Computed values

r2SCAN run on TiMo2Cr in F-43m, #216 finished: interband ε2 (3 eV) = 26, interband ε2 (5 eV) = 15
r2SCAN+rVV10 run on AlGeSe3 in P-31m, #162 finished: rms displacement along one axis at 0 K (Al) = 0.056 Å, rms displacement along one axis at 0 K (Ge) = 0.041 Å, rms displacement along one axis at 0 K (Se) = 0.043 Å
r2SCAN+D3(BJ) run on C6N6O3 in P21, #4, at 6 GPa (remark: doubtful) finished: hole mass (harmonic mean over directions) = 2.925 m_e
r2SCAN run on HgSO4 (mercury(II) sulfate) in Pmn21, #31 finished: volume = 12.8 Å³ per atom [expt.: volume 12.59 Å³/atom (diffraction)]
r2SCAN run on CaLaZr2O6 in R32, #155, on the lattice of CaLaTi2O6 finished: mean distance to the nearest neighbour = 2.058 Å, mean distance from the Zr site to its 6 nearest neighbours = 2.015 Å
r2SCAN+rVV10 run on SrBr2·6H2O in P321 finished: shear modulus = 9.7 GPa, Young's modulus = 25.6 GPa, Poisson ratio = 0.32, density = 2.52 g/cm³, hydrostatic bulk modulus = 23.0 GPa, universal anisotropy index = 0.31 [expt.: density 2.386 g/cm³ (hexagonal, 298 K)]
r2SCAN+rVV10 run on Y2SnSe in R-3m finished: electrons per atom (filled shells, Se 4p) = 4.7, band centre from the Fermi level (filled shells, Se 4p) = -4.44 eV
r2SCAN run on Ba3InZr2O9 in P-3m1 finished: shear modulus = 75.6 GPa, Young's modulus = 192 GPa, Poisson ratio = 0.27, density = 6.27 g/cm³, hydrostatic bulk modulus = 140 GPa, universal anisotropy index = 0.09
PBEsol run on Ga3NAs2 in P3m1, #156, at 6 GPa finished: density of states within about 0.2 eV of the Fermi level = 0.090 states/eV per atom, Drude plasma energy (mean over directions) = 1.740 eV, Drude plasma energy (in the basal plane) = 1.930 eV, Drude plasma energy (along c) = 1.278 eV, resistivity times mean free path, ρλ (mean over directions) = 80.30 10⁻¹⁶ Ω m², resistivity times mean free path, ρλ (in the basal plane) = 66.70 10⁻¹⁶ Ω m²
r2SCAN run on Ti3NbMo in C2/m finished: resistivity times mean free path along worst axis = 23.4 ×10⁻¹⁶ Ω m²
r2SCAN with HSE06 band edges run on CuAu-ordered GaAlN2 in P-4m2, #115, point defect V_N, in the growth that favours it most finished: formation energy with Fermi level at valence band top (charge +3) = -0.72 eV, formation energy with Fermi level at valence band top (charge +2) = -0.29 eV, formation energy with Fermi level at valence band top (charge +1) = 0.34 eV, formation energy with Fermi level at valence band top (charge 0) = 3.84 eV, formation energy with Fermi level at valence band top (charge -1) = 7.92 eV, formation energy with Fermi level at valence band top (charge -2) = 12.49 eV
SevenNet-l3i5+D3(BJ) (machine-learned potential) run on AlInNb2O8 in P2, #3 finished: volume = 11.3 Å³ per atom